Computed values

[DFT (r2SCAN)] YAsTe (space group Pnma), (112) surface: surface energy = 0.7 J/m2
[hybrid DFT (HSE06)] GaSb, C migration by the interstitial mechanism, zinc-blende, charge 0: activation energy for 3D migration = 0.48 eV
[r2SCAN+rVV10] Ba3SiO (space group Pnma, No. 62), 300 K: lattice thermal conductivity κL in the a direction = 1.4 W/(m K), κph ∥ b = 1.5 W/(m K), lattice thermal conductivity along the c axis = 1.6 W/(m K); vs expt.: thermal conductivity 1 W/(m K) (polycrystal, 87% dense, 300 K, less the electrons' part, laser flash)
[r2SCAN+rVV10 shifted to the HSE06 gap] UHI2 (space group R3m): refractive index perpendicular to the c axis at 589 nm = 2.72, real part of the refractive index for E ∥ c at 589 nm = 2.46
[DFT (r2SCAN)] Sc3NbNi8 (space group R3m, No. 160): interband contribution to ε2 at 3 eV = 15, interband contribution to ε2 at 5 eV = 7.5
[DFT (r2SCAN)] Y8InAl2 (space group Immm): mean Bader charge on yttrium atoms = 0.92 e, mean Bader charge on indium atoms = -2.36 e, mean Bader charge on aluminum atoms = -2.51 e
[hybrid DFT (HSE06)] SrPd6Si4 (space group P-6m2, No. 187): density of states N(E) averaged over approximately EF ± 0.4 eV = 0.300 states/eV per atom
[r2SCAN+rVV10 with HSE06 band edges] Bi2Te2Se/GeI2 bilayer: CBO (top layer − the bottom layer) = -1.37 eV
[DFT (r2SCAN)] BaNb8O14 (space group Pbam, No. 55): phonon contribution to the Helmholtz free energy (T = 50 K) = 65 meV atom⁻¹, phonon contribution to the Helmholtz free energy (T = 100 K) = 64 meV atom⁻¹, phonon contribution to the Helmholtz free energy (T = 200 K) = 56 meV atom⁻¹, phonon contribution to the Helmholtz free energy (T = 298 K) = 41 meV atom⁻¹, phonon contribution to the Helmholtz free energy (T = 600 K) = -42 meV atom⁻¹, phonon contribution to the Helmholtz free energy (T = 1000 K) = -208 meV atom⁻¹
[DFT (r2SCAN)] V4Cr2Ga3N3 (space group C2/c, No. 15): V 3d electron count per atom (filled states) = 3.7, occupied V 3d band centre relative to EF = -2.58 eV, Cr 3d electron count per atom (filled states) = 4.9, occupied Cr 3d band centre relative to EF = -2.48 eV, Ga 4s electron count per atom (filled states) = 1.1, occupied Ga 4s band centre relative to EF = -6.82 eV
[DFT (r2SCAN)] PdSnSe (space group P213): Se 4p electron count per atom (filled states) = 4.5, occupied Se 4p band centre relative to EF = -3.29 eV
[r2SCAN+rVV10] amorphous gallium-germanium-arsenic-selenium (12 at.% Ga, 11 at.% Ge, 28 at.% As and 49 at.% Se) (remark: a learned potential made the glass; its conductivities tend to be high): Cahill-Pohl minimum thermal conductivity at 300 K = 0.34 W/(m K), Cahill-Pohl minimum thermal conductivity at high temperature = 0.35 W/(m K), longitudinal acoustic velocity = 2.71 km s⁻¹, shear wave speed = 1.50 km s⁻¹
[r2SCAN+rVV10 shifted to the HSE06 gap] Cs3Bi7Se12 (space group Cm): n at 589 nm along the indicatrix axis 26° from the crystallographic c axis = 3.76, real part of the refractive index for E ∥ b at 589 nm = 4.55, refractive index at 589 nm in a direction 44° from the a axis = 4.85
[PBEsol+DMFT] Cs2NaVI6 (space group P-3m1, No. 164), applied [1-100]–[0001] shear of +3%: largest screened d-shell local moment in the paramagnetic phase = 2.176 μ_B, largest instantaneous d-electron local moment = 2.430 μ_B
[HSE06+BSE] AcScSO6 (space group P312, No. 149): n at 589 nm including e–h interaction = 1.970
[hybrid DFT (HSE06)] Ag2GaBS4 (space group I-4), (101) surface, ending in S over B, from the bulk band edges: surface IP = 6.6 eV